{"formula": "Ca2As (tetragonal, I4/mmm, Z = 4)", "source": "lab-measured", "unit cell volume": "333.6 Å³, or 27.80 Å³ per atom"}
{"formula": "ZrAl3 (D0_23, I4/mmm, Z = 4)", "source": "lab-measured", "unit cell volume": "277.6 Å³, or 17.35 Å³ per atom"}
{"formula": "AcCl3 (Y(OH)3 type, P63/m, Z = 2)", "source": "lab-measured", "unit cell volume": "229.9 Å³, or 28.74 Å³ per atom"}
{"formula": "Na3AsS3 (P213, 28 atoms per cell, X-ray diffraction)", "source": "lab-measured", "unit cell volume": "630.1 Å³, or 22.50 Å³ per atom"}
{"formula": "AlN (hexagonal, P63mc, Z = 2, ceramic, after sintering at 4.95 GPa and 1700 C, X-ray diffraction)", "source": "lab-measured", "unit cell volume": "41.69 Å³, or 10.42 Å³ per atom"}
{"formula": "ZnIn2S4 (R3m, hexagonal axes, 21 atoms per cell, hexagonal cell)", "source": "lab-measured", "unit cell volume": "475.7 Å³, or 22.65 Å³ per atom"}
{"formula": "UNCl (PbFCl type, P4/nmm, Z = 2)", "source": "lab-measured", "unit cell volume": "107.8 Å³, or 17.97 Å³ per atom"}
{"formula": "Mg24Tm5 (αMn type, I-43m, 58 atoms per cell)", "source": "lab-measured", "unit cell volume": "1408 Å³, or 24.27 Å³ per atom"}
{"formula": "UAlPt (P-62m, Z = 3)", "source": "lab-measured", "unit cell volume": "175.7 Å³, or 19.53 Å³ per atom"}
{"formula": "CdO (rock salt, Fm-3m, Z = 4, X-ray diffraction)", "source": "lab-measured", "unit cell volume": "105.2 Å³, or 13.14 Å³ per atom"}
{"formula": "TbCd (Pm-3m, Z = 1, diffraction)", "source": "lab-measured", "unit cell volume": "52.06 Å³, or 26.03 Å³ per atom"}
{"formula": "ScSb (Fm-3m, Z = 4, diffraction)", "source": "lab-measured", "unit cell volume": "200.4 Å³, or 25.05 Å³ per atom"}
{"formula": "Li2Ti6O13 (C2/m, Z = 2, diffraction)", "source": "lab-measured", "unit cell volume": "517.3 Å³, or 12.32 Å³ per atom"}
{"formula": "Ba3ScB3O9 (P63cm, Z = 6, diffraction)", "source": "lab-measured", "unit cell volume": "1263 Å³, or 13.16 Å³ per atom"}
{"formula": "PuO2 (fluorite, Fm-3m, Z = 4)", "source": "lab-measured", "unit cell volume": "157.2 Å³, or 13.10 Å³ per atom"}
{"formula": "SiC (21R (ccchcch stacking), R3m, 42 atoms per cell, hexagonal axes)", "source": "lab-measured", "unit cell volume": "431.6 Å³, or 10.28 Å³ per atom"}
{"formula": "LaZnSbO (ZrCuSiAs type, tetragonal, P4/nmm, Z = 2, 300 K, X-ray diffraction)", "source": "lab-measured", "unit cell volume": "170.4 Å³, or 21.30 Å³ per atom"}
{"formula": "HfFe6Ge6 (P6/mmm, 13 atoms per cell, diffraction)", "source": "lab-measured", "unit cell volume": "175.1 Å³, or 13.47 Å³ per atom"}
{"formula": "MnFe2O4 (spinel, Fd-3m, Z = 8)", "source": "lab-measured", "unit cell volume": "617.8 Å³, or 11.03 Å³ per atom"}
{"formula": "HoVO4 (I41/amd, Z = 4, diffraction)", "source": "lab-measured", "unit cell volume": "319.1 Å³, or 13.30 Å³ per atom"}
{"formula": "Na2Si4SnH4O13 (Pbcn, Z = 4, 175 K, diffraction)", "source": "lab-measured", "unit cell volume": "1080 Å³, or 11.25 Å³ per atom"}
{"formula": "CaNiN (P42/mmc, Z = 2, diffraction)", "source": "lab-measured", "unit cell volume": "89.88 Å³, or 14.98 Å³ per atom"}
{"formula": "Nb3P (Ti3P type, P42/n, 32 atoms per cell)", "source": "lab-measured", "unit cell volume": "522.2 Å³, or 16.32 Å³ per atom"}
{"formula": "Cs (Im-3m, 2 atoms per cell, 50 K)", "source": "lab-measured", "unit cell volume": "221.4 Å³, or 110.72 Å³ per atom"}